Simulation summary

Calculations on orthorhombic YMn2PN in Cmcm with r2SCAN, from the Fermi surface yield a ⟨ħω_p⟩ of 2.20 eV. With r2SCAN meta-GGA, we obtain for monoclinic Li4Mn3H2S6 in C2 a max. atomic moment of 4.20 Bohr magnetons, a J_s of 0.21 T and a magnetic energy difference ΔE = E_other − E_FM (lowest-energy other order) of -335 meV per magnetic atom. With r2SCAN meta-GGA, we obtain for hexagonal TaNbN2 in P-6m2 a lowest Γ-point phonon frequency excluding acoustic modes (imaginary reported as negative) of 180.0 cm^-1. With r2SCAN+rVV10, we obtain for hexagonal WPo3O9 in P63 a theoretical density of 9.33 g/cm³, a decomposition energy (negative if stable) of 30 meV atom⁻¹ and a cohesion energy of 4.67 eV/atom. Calculations on body-centered cubic sodium (at 2 GPa) with PET-OMat-S (machine-learned potential) yield an atomic volume of 31 Å³/atom. Measurements on Na (Im-3m) at ambient pressure find a volume of 37.71 Å³/atom (5 K, diffraction). With r2SCAN meta-GGA, we obtain for tetragonal Cs2MnSnTe4 in I-42m a calculated minimum direct band gap of 1.46 eV. With DFT (PBEsol), we obtain for NaCl-type sodium iodide (remark: without LO-TO splitting) a top zone-centre optical mode of 119 cm^-1. In experiments on NaI (Fm-3m), the highest zone-centre phonon is 115 cm⁻¹ (film, far-infrared transmission). Calculations on WOs3Ir in P21/m with r2SCAN meta-GGA yield a theoretical density of 21.89 g/cm³, a cohesion energy of 8.04 eV/atom and a D(E_F) of 0.53 per eV per atom. Calculations on orthorhombic TaMnCo2B6 in Amm2 (no spin) with r2SCAN meta-GGA yield a theoretical density of 8.62 g/cm³, a cohesion energy of 6.09 eV/atom and a D(E_F) of 0.595 per eV per atom. With r2SCAN meta-GGA, we obtain for cubic SrCaPd4 in F-43m a heat of formation of -0.7 eV/atom. With r2SCAN+rVV10, we obtain for YRh2Zn3 in P6/mmm a max. eigenvalue of the ω_p tensor of 5.98 eV and a largest minus smallest principal plasma frequency of 1.73 eV. Calculations on rhombohedral arsenic triselenide (As2Se3) in R-3m with HSE06 hybrid DFT yield a calculated minimum direct band gap of 0.63 eV. In the lab, As2Se3 (phase not stated) shows a smallest direct gap of 2.0 eV (single crystal, 300 K, optical absorption).